| compound | space group | system | method | remark | result | expt. |
|---|---|---|---|---|---|---|
| TaFe4Sn | F-43m | - | r²SCAN | - | incompressibility 172 GPa | - |
| CdTe0.1875S0.8125/Al0.125Ga0.875As0.1875Sb0.8125 heterostructure, coherently strained to (110)-oriented In0.75Ga0.25As | - | - | HSE06+SOC | - | band offset VBM(CdS0.8125Te0.1875) − VBM(Al0.125Ga0.875As0.1875Sb0.8125) -1.419 eV; computed E_g(CdTe0.1875S0.8125) 1.524 eV; computed E_g(Al0.125Ga0.875As0.1875Sb0.8125) 0.766 eV | - |
| trigonal SrLaZn2Si2 | P-3m1 | (11-20) facet, 6.3 Å film | PET-OMat-S (machine-learned potential) | - | surface energy per unit area 1.05 J m-2 | - |
| melt-quenched amorphous AlSiYOx (Al:Si:Y = 50:30:20) | - | - | r2SCAN+rVV10 | a learned potential made the glass; this method failed its lab check; its conductivities tend to be low | vibrational thermal conductivity at 100 K in the Allen–Feldman model 0.436 W/mK; vibrational thermal conductivity at 150 K in the Allen–Feldman model 0.625 W/mK; vibrational thermal conductivity at 200 K in the Allen–Feldman model 0.761 W/mK; vibrational thermal conductivity at 250 K in the Allen–Feldman model 0.859 W/mK; vibrational thermal conductivity at 400 K in the Allen–Feldman model 1.03 W/mK; vibrational thermal conductivity at 500 K in the Allen–Feldman model 1.08 W/mK | - |
| ZrPt2Se5Te | Cm | - | GW (G0W0@r2SCAN) | - | computed electronic band gap 1.11 eV | - |
| orthorhombic ordered AlSe0.5S0.5 | Pmn2_1 | - | DD-r2SCANH | - | computed minimum direct energy gap 2.927 eV | - |
| orthorhombic Mn4P2O9 | Pnma | - | vdW-DF | - | hole conductivity effective mass (directional harmonic mean) 2.416 mₑ; maximum local spin moment 4.596 μ_B | - |
| orthorhombic La2Co3Ga | Fmmm | - | r²SCAN | - | V_zz(Ga) 7.09 ×10²¹ V/m²; gallium electric field gradient (EFG) asymmetry parameter 0.12; absolute value of the nuclear quadrupole coupling constant of gallium 29.3 MHz; Ga NQR frequency ν_NQR (highest line) 14.7 MHz | - |
| GaP0.1875As0.8125/Ga0.875In0.125As heterostructure, coherently strained to (001)-oriented GaAs | - | - | HSE06+SOC | - | band offset CBM(In0.125Ga0.875As) − CBM(GaAs0.8125P0.1875) -0.249 eV; band offset VBM(GaAs0.8125P0.1875) − VBM(In0.125Ga0.875As) -0.121 eV; computed E_g(GaP0.1875As0.8125) 1.46 eV; computed E_g(Ga0.875In0.125As) 1.09 eV | - |
| rhombohedral ZnIn2SnO6 | R3 | - | r²SCAN | - | energy separation between the two highest valence bands 0.00 eV | - |
| monoclinic Mg3Ag4Al2 | C2/m | - | r²SCAN | - | unscreened free-electron (Drude) plasma energy 6.53 eV; minimum principal-axis bare plasma energy ħω_p,min 6.18 eV; lowest plasmon energy ħω_pl 10.65 eV; Q_LSP (−ε′/ε″) at 633 nm 0.66; solar absorptivity of the opaque material 23 %; VLT (10 nm film) 17 % | - |
| triclinic As2O2Se | P1 | - | r2SCAN+rVV10 with the gap of HSE06, with independent particles | - | film extinction coefficient at 193 nm 1.31; n (film, λ = 193 nm) 2.05 | - |
| tetragonal Ba3GeO5 | P4/ncc | (100) facet, Ba-terminated, with O beneath | r²SCAN | - | isotropic part of the surface stress tensor (positive for tension) 0.4 N/m | - |
| CGe5Si2 | P3m1 | - | PET-OMat-S (machine-learned potential) | - | formation energy per atom 0.32 eV atom⁻¹ | - |
| monoclinic Y2RuO6 | P2_1/c | at 300 K | r²SCAN | - | phonon thermal conductivity along the a axis 3.4 W/mK; lattice thermal conductivity along the b axis 4.0 W/mK; κ_L,c 2.8 W/mK | - |
| cubic Fe3Sb | Fm-3m | - | r²SCAN | - | saturation magnetic polarisation J_s 1.57 T; spin polarization at the Fermi level -51 % | - |
| orthorhombic Ca3In2Ge | Cmmm | - | rev-vdW-DF2 | - | formation energy per atom -0.55 eV atom⁻¹ | - |
| orthorhombic ordered In0.625Ga0.375 | Cmmm | 2p core orbital of gallium, reference: gallium, in space group 64 | r²SCAN | - | core-level binding energy referenced to the Fermi level 1116.41 eV; BE shift 0.01 eV; initial-state CLS -0.01 eV; core-level shift due to final-state effects 0.03 eV | - |
| LiGaSe2 | Pna21 | - | r2SCAN+D3 | - | formation energy per atom -1.06 eV atom⁻¹ | - |
| rhombohedral K2BaZn3F12 | R-3m | - | r²SCAN | - | absolute value of the nuclear quadrupole coupling constant of barium 35.3 MHz; Ba NQR frequency ν_NQR (highest line) 17.7 MHz; V_zz(Zn) 3.07 ×10²¹ V/m²; zinc electric field gradient (EFG) asymmetry parameter 0.45; absolute value of the nuclear quadrupole coupling constant of zinc 9.07 MHz; Zn NQR frequency ν_NQR (highest line) 2.62 MHz | - |
| FrScO2 | P63/mmc | - | HSE03+SOC | - | minimum optical phonon frequency ω_min at the Γ point (imaginary modes negative) 34.04 1/cm | - |
| La2ZnPdO6 | P21/c | - | r²SCAN | - | constant-volume specific heat capacity at 298 K 0.374 kJ/(kg K) | - |
| tetragonal Zr5PtFe4 | P4/mmm | spins ferromagnetic | rMS-RPBEl | doubtful | formation energy per atom -0.37 eV atom⁻¹ | - |
| orthorhombic Hf3Si | Pmmn | - | vdW-DF2 | - | density of electronic states g(E) within roughly 0.2 eV on either side of the Fermi level 0.654 states/eV per atom | - |
| gallium nitride (110) (F-43m)/silver sulfate (011) (Fddd) junction | - | - | r2SCAN+rVV10 | - | W_sep 1.40 J m-2; d_min (film–substrate) 2.04 Å; interface dipole potential step ΔV 0.708 eV | - |
| Na4UO5 | I4/m | - | DFT-LDA | doubtful: it includes the strain energy of another functional's geometry | formation energy per atom -2.60 eV atom⁻¹ | formation enthalpy -2457 kJ/mol (298.15 K, assessed value quoted from a thermodynamic review) |
| trigonal CsSc(SeO4)2 | P-3 | - | r2SCAN+rVV10 | - | incompressibility 22 GPa | - |
| triclinic NaAgCuF5 | P-1 | - | r2SCAN+U | - | formation energy per atom -1.94 eV atom⁻¹ | - |
| Ba6Pd2AgAu | R3 | - | r²SCAN | - | stiffness matrix element C11 29.9 GPa; stiffness matrix element C12 15.2 GPa; stiffness matrix element C13 15.7 GPa; stiffness matrix element C33 32.0 GPa; stiffness matrix element C44 10.5 GPa; stiffness matrix element C14 -0.6 GPa | - |
| trigonal BaMgRu2O8 | P-3 | - | r²SCAN | - | computed electronic band gap 1.29 eV | - |
| orthorhombic Ag2SnTe2S | Cmc2_1 | - | r2SCAN+SOC | The undoped crystal's own electrons and holes change the coefficient by 10 μV/K or more up to 10¹⁹ per cm³ at 300 K, up to 10²⁰ at 600 K and up to 10²⁰ at 900 K, and the second set's often at heavier doping and lower temperature too. Those values, of which some even have their sign reversed, hang on the gap, and on giving electrons and holes the same relaxation time. r2SCAN usually makes a gap too narrow. HSE06 gives these bands a gap of 0.52 eV | undoped Seebeck coefficient α at 300 K (scattering rate ∝ DOS) -214 uV/K; undoped Seebeck coefficient α at 600 K (scattering rate ∝ DOS) -106 uV/K; undoped Seebeck coefficient α at 900 K (scattering rate ∝ DOS) -81 uV/K | - |
| rhombohedral PrCuO2 | R-3m | - | r²SCAN | - | basal-plane hole effective mass 4.1 mₑ; hole mass parallel to the c-axis 1.1 mₑ | - |